First-principles data

Compound, Symmetry, System, Theory, Remark, Volume [Å³ per atom], experiment
HgMoTe2, P-6m2, -, r2SCAN+rVV10, -, 26.9, -
Y3ZrP4, "Cmmm, no. 65", -, r2SCAN, -, 21.6, -
ZrFeRhGa, "F-43m, no. 216", at a pressure of 9 GPa, PET-OMAD-S (machine-learned potential), -, 13.7, -
IrSbTe4, "P1, no. 1", -, r2SCAN+rVV10, -, 28.4, -
AuInS2, "P4_2/m, no. 84", -, r2SCAN, doubtful: it relaxed to a cell whose proportions differ from the given one's by over 8%, 29.8, -
Ca4Cd4Si3Ge, "I4mm, no. 107", -, PBEsol, -, 22.6, -
MgSnS2, "P4/nmm, no. 129", -, r2SCAN, -, 22.2, -
tetragonal rutile stannic oxide, -, -, MACE-MPA-0 (machine-learned potential), -, 12.5, volume = 11.92 Å³/atom (diffraction)
Cs2AgMg2F7, "I4/mmm, no. 139", -, r2SCAN, -, 15.6, -
SrCu2GaSe4, "I-42m, no. 121", -, r2SCAN, -, 22.8, -
Pt5Au, P4/mmm, -, r2SCAN, -, 15.7, -
SnGeSi2O8, "P2/m, no. 10", -, LDA, -, 9.1, -
GaAl4N5, "Immm, no. 71", -, PET-OMat-S (machine-learned potential), -, 8.7, -
Mg2TaO4, "P1, no. 1", spin-paired calculation, r2SCAN, -, 11.3, -
V5Sn, Cmmm, -, r2SCAN, -, 14.4, -
Y5Ag3, "P4/mmm, no. 123", -, r2SCAN, -, 26.3, -
zinc-blende cadmium selenide, -, -, HSE06+D3, -, 27.7, CdSe (P63mc): volume = 28.05 Å³/atom (diffraction)
pyrochlore scandium disilicate, -, -, r2SCAN, -, 9.1, Sc2Si2O7 (C2/m): volume = 11.47 Å³/atom (diffraction)
TiTaGe2Si2, "F222, no. 22", -, PET-OMat-S (machine-learned potential), -, 15.4, -
Tl6RuF12, "P-1, no. 2", -, r2SCAN, -, 19.3, -
CsNaZn2P2, "P4mm, no. 99", -, PET-OMat-S (machine-learned potential), -, 25.1, -
chalcopyrite manganese germanium diarsenide, -, -, BEEF-vdW, -, 24.4, -
Cu2HgSnS2Se2, P1, at 1 GPa, r2SCAN, -, 22.6, -
NaAg2AsO4, "I-42m, no. 121", -, HSE06, -, 15.4, -
BaScGeF, "P4/nmm, no. 129", +1% (110) biaxial strain, BEEF-vdW, -, 26.4, -
V9O17, "P-1, no. 2", +1.5% (001) biaxial strain, r2SCAN, -, 10.1, unstrained V9O17 (P-1): volume = 9.96 Å³/atom (diffraction)
MgAgGa, "Pmma, no. 51", -, r2SCAN, -, 18.1, -
ZnAlON, P3m1, -, r2SCAN+rVV10, -, 10.9, -
TmNiGa2, Cmcm, -, r2SCAN, -, 16.4, -
LiAgHfSe3, "P2_1/m, no. 11", -, r2SCAN, -, 22.9, -
BaVO3, "Pm-3m, no. 221", -, r2SCAN, -, 12.2, -
MnAsTe2, R-3m, 4 + 4 superlattice, PBEsol, -, 23.5, -